LDA+U run on PbTiO3 (R3m) finished: theoretical minimum direct band gap = 2.479 eV
r²SCAN run on LuPaO4 (I41/amd), nonmagnetic calculation finished: density = 10.37 g/cc, E_coh = 7.66 eV/atom
PBEsol run on AlB2N2P (P3m1) finished: arithmetic mean of the Voigt and Reuss shear moduli = 102.7 GPa, VRH-averaged elastic modulus E = 263.5 GPa, C11 = 326.6 GPa, C12 = 144.3 GPa, C13 = 91.95 GPa, C33 = 524.4 GPa
PBE run on (112)-oriented Ti2Ir surface (I4/mmm) finished: surface energy = 2.37 J/m2
HSE06@PBE run on Bi2Te3, 2D form, bilayer, parallel stacking, Te over Bi finished: theoretical minimum direct band gap = 1.047 eV
PET-OMat-S+D3(BJ) (machine-learned potential) run on CdZn2SeTe2 (I-4m2) finished: ΔHf = -0.43 eV/atom
r²SCAN run on tetragonal Nb5Ge3 finished: ΔHf = -0.54 eV/atom
r2SCAN+D4 run on ZrV2O6F2 (C2/m) finished: mean atomic volume = 15.4 Å³/atom
PBEsol run on TiSiC2 (P3m1) (remark: without LO-TO splitting) finished: highest phonon wavenumber at q = 0 (without LO–TO splitting) = 722 1/cm
r²SCAN run on Mg2InO2(BO3) (Pbam) finished: m*_DOS,e = 0.39 m₀, lightest principal electron mass = 0.36 m₀, electron effective mass in the heaviest direction = 0.42 m₀, splitting between the lowest and next conduction bands at the conduction band minimum = 1.44 eV, DOS effective mass md* for holes = 5.44 m₀, mh* along the lightest direction = 2.74 m₀
HSE06 run on KPdO (Cmme) finished: theoretical band gap = 0.00 eV
EAM (force field) run on NiAg3 (P-6m2) finished: bulk modulus B = 110 GPa
PBE run on L12 LiAl3 finished: electronic density of states near the Fermi level (within about 0.2 eV) = 0.323 states/eV per atom, average Fermi velocity = 11.55 10⁵ m/s
a learned potential, quasi-harmonic to first order, on a structure that the potential relaxed and DFT didn't run on columbite-type ZnV2O6 finished: direction-averaged linear CTE at 300 K (MLIP) = 9.0 ppm/°C, average linear CTE (300–1000 K, MLIP) = 10.3 ppm/°C, average Grüneisen parameter at 300 K from a machine-learning potential = 1.38, thermal pressure coefficient αK_T at 300 K (MLIP) = 4.14 MPa/K, axial thermal expansivity along a at T = 300 K using a machine-learned force field = 8.9 ppm/°C, coefficient of thermal expansion in the b direction at 300 K calculated with a machine learning interatomic potential = 12.9 ppm/°C
r²SCAN run on Li2ZrIn (Fm-3m) finished: total magnetic moment per atom = 0.00 μB/atom
r²SCAN run on Ge2SiC (P-4m2) finished: mean atomic volume = 16.4 Å³/atom
r2SCAN+rVV10 run on CaNbO2N (I212121) finished: density = 4.85 g/cc, decomposition energy ΔEd (compound minus competing phases) = 28 meV/atom, E_coh = 6.47 eV/atom
r2SCAN+rVV10 run on Na(H2S)(SeH) (C2/m) finished: density = 1.67 g/cc, decomposition energy ΔEd (compound minus competing phases) = 54 meV/atom, E_coh = 2.71 eV/atom
r2SCAN+rVV10 run on NaCu6Se4 (R-3m) finished: density = 6.27 g/cc, decomposition energy ΔEd (compound minus competing phases) = 45 meV/atom, E_coh = 3.63 eV/atom, DOS at the Fermi level = 0.34 per eV per atom
r2SCAN+rVV10 run on CaMgCdBr6 (P312) finished: ΔHf = -1.67 eV/atom
r2SCAN+rVV10 run on Rh2SiTe2 (C2/m) finished: density = 8.04 g/cc, decomposition energy ΔEd (compound minus competing phases) = 167 meV/atom, E_coh = 4.75 eV/atom, DOS at the Fermi level = 0.26 per eV per atom
r²SCAN run on cubic BAs, -1.5% axial strain in the [110] direction finished: mean atomic volume = 13.6 Å³/atom; vs observed: unstrained BAs (F-43m): volume = 13.63 Å³/atom (diffraction)
PBEsol run on SbAl2P2As (P3m1) finished: softest optical mode frequency at q = 0 (negative if unstable) = 19.77 1/cm
GW (G0W0@PBE) run on InPS4 (I-4) finished: theoretical band gap = 3.55 eV; vs observed: band gap = 3.44 eV
r2SCAN+rVV10 run on KLi2Be3P3 (P21/m) finished: density = 1.84 g/cc, E_coh = 3.55 eV/atom
r2SCAN+rVV10 run on SnP2O4F5 (I4/m) finished: density = 2.77 g/cc, E_coh = 4.67 eV/atom
r²SCAN run on Cu3Ni2SbO6 (C2/m) finished: ΔHf = -1.08 eV/atom
LDA run on CsCl-type IrGa (Pm-3m) finished: ΔHf = -0.41 eV/atom; vs observed: formation enthalpy = -86.6 kJ/mol (298 K, direct synthesis calorimetry)
HSE06 run on GaAlSb2 (P-4m2), at 6 GPa finished: theoretical minimum direct band gap = 1.323 eV
SCAN run on rock-salt BaSe (Fm-3m) finished: mean atomic volume = 36.8 Å³/atom; vs observed: volume = 35.94 Å³/atom (diffraction)
r2SCAN, of the electrons alone, at long wavelengths run on Cs2TeSe2 (Immm) finished: n = 2.576, linear birefringence = 1.321
PBEsol run on CuAl2 (Cmcm) finished: electronic density of states near the Fermi level (within about 0.2 eV) = 0.342 states/eV per atom